Calculated properties

Task: estimate the DFT-r2SCAN result for Bi2 Pt3 Sb1 (Cmcm).
Answer: states at the Fermi level 0.45 per eV per atom

Task: estimate the DFT-r2SCAN result for TlPaGeO5 (C2/c).
Answer: electrons per atom (filled shells, O 2p) 4.8 and band centre from the valence band top (filled shells, O 2p) -2.57 eV

Task: estimate the r²SCAN+rVV10 with HSE06 band edges result for Al(111) on Al-ended LiAlO2(101) (γ-LiAlO2 structure).
Answer: electron barrier 2.22 eV

Q: What does DFT-r2SCAN give for a neutral carbon vacancy in Nb2AlC MAX phase (C-rich growth conditions)?
A: The unrelaxed formation energy is 2.57 eV and the change of net moment is 0.0 μB.

Q: What does G0W0 from r²SCAN give for Ca3VN3 (Cmcm) (atoms: as cut)?
A: The theoretical band gap by G0W0 is 1.67 eV.

Task: estimate the DFT-HSE06 result for a pair made of a calcium-for-hafnium substitution and a niobium-for-hafnium substitution in monoclinic HfO2 (P2_1/c) (remark: the host may rearrange around Ca_Hf(0)).
Answer: binding energy (positive if they attract) (between neutral defects) 2.67 eV

Q: What does r²SCAN+rVV10 give for Lu2 Se4 Sr1 (Pnma)?
A: The energy above hull is 0.0 meV/atom, the cohesive energy is 5.35 eV/atom and the density is 6.80 g/cm³.
Experimentally, Lu2 Se4 Sr1 (Pnma) has a density of 6.74 g/cm³ (CaFe2O4 type, X-ray density).

Task: estimate the DFT-HSE06 result for a selenium-for-oxygen substitution (site 1 of 5) in Li4 Mo1 O5 (P-1) (1 out of 20).
Answer: theoretical widest gap near the Fermi level 2.664 eV and theoretical gap between filled and empty levels 2.664 eV

Task: estimate the DFT-HSE06 result for an interstitial hydrogen atom in Hf1 S2 (P6_3/mmc).
Answer: transition level above valence band (+1/0) 1.85 eV and transition level below conduction band (+1/0) 0.03 eV

Q: What does DFT-r2SCAN give for Sc5Mg2RhPt2 (P4/mbm)?
A: The nearest neighbours (Sc–Pt) is 2.67 Å, the nearest neighbours (Sc–Rh) is 2.80 Å and the nearest neighbours (Mg–Pt) is 2.98 Å.

Task: estimate the r²SCAN+U result for NaHoNiWO6 (P21) (at 300 K).
Answer: median free path (heat carriers) 58 nm, median speed (heat carriers) 2.8 km/s and median lifetime (heat carriers) 17 ps

Task: estimate the SCAN result for cubic perovskite LaFeO3.
Answer: density of states within about 0.2 eV of the Fermi level 0.295 states/eV per atom, spin polarisation near the Fermi level -34.05 % and largest spin moment on one atom 3.728 μB
When LaFeO3 (orthorhombic perovskite, Pnma) is measured, the ordered moment is 4.6 μB (for Fe).

Q: What does DFT-r2SCAN give for Cu1 Ga1 Y1 (C2/m)?
A: The elastic constant (C44) is 46.7 GPa, the elastic constant (C55) is 46.0 GPa, the elastic constant (C66) is 61.2 GPa, the elastic constant (C15) is -0.6 GPa, the elastic constant (C25) is 18.1 GPa and the elastic constant (C35) is 1.9 GPa.

Q: What does DFT-r2SCAN give for PtTi4N3 (P-6m2)?
A: The density is 8.01 g/cm³, the cohesive energy is 6.47 eV/atom and the states at Fermi level is 0.472 per eV per atom.

Q: What does r²SCAN+rVV10 give for Tl2AgI3 (R-3)?
A: The rms displacement along one axis at 0 K (Tl) is 0.050 Å, the rms displacement along one axis at 0 K (Ag) is 0.059 Å and the rms displacement along one axis at 0 K (I) is 0.049 Å.

Task: estimate the DFT-r2SCAN result for Ga1 Ge1 Ta4 (P4/mcc).
Answer: elastic constant (C11) 336 GPa, elastic constant (C12) 162 GPa, elastic constant (C13) 140 GPa, elastic constant (C33) 337 GPa, elastic constant (C44) 148 GPa and elastic constant (C66) 128 GPa